First-principles data

- half-Heusler SnAuEr: DFT-r2SCAN mean atomic volume 24 A^3/atom; vs observed: volume 24.02 Å³/atom (diffraction)
- TiNbN2 [P4/nmm, no. 129]: DFT-r2SCAN density of states N(E) averaged over approximately EF ± 0.2 eV 0.427 states/eV per atom
- Ni5SnGeSi3 [Cmc21]: DFT-r2SCAN mean atomic volume 13 A^3/atom
- AlOCl [Pca21, no. 29]: HSE06+D3 magnetic moment 0.0 Bohr magnetons per atom